Simulation summary

Calculations on VRu3 [Pmm2] with HISS yield a calculated band gap Eg of 0.00 eV.
Calculations on LaCu6Ti8O24 [Pm-3] with r²SCAN yield a ρ of 5.30 g cm⁻³, an E_compound − E_competing phases of 24 meV/atom, an atomization energy per atom of 5.93 eV per atom and a density of states at the Fermi level of 0.28 per eV per atom.
Calculations on AgMg2F5 [Cmcm] with a hybrid's calculation of manganese's light (HSE06 ΔSCF on r2SCAN+U's structure, scaled to measurement) yield a Mn²⁺ photoluminescence (PL) energy of 2.199 eV.
With HSE, we obtain for Mn substituting for Zn in zinc aluminate spinel a zero-phonon line (ZPL) for electron capture at q = +1 of 4.45 eV, a Franck-Condon shift dFC for capture of an electron by a center of charge +1 of 1.42 eV, a mean phonon energy ħω for electron capture at q = +1 of 87 meV, a lower bound on the Huang–Rhys factor S for electron capture in charge state +1 of 16.3, a classical barrier for electron capture by multiphonon emission at a center of charge +1 of 1.61 eV and a PL band maximum ħω_max for radiative capture of a CBM electron in charge state +1 of 3.02 eV.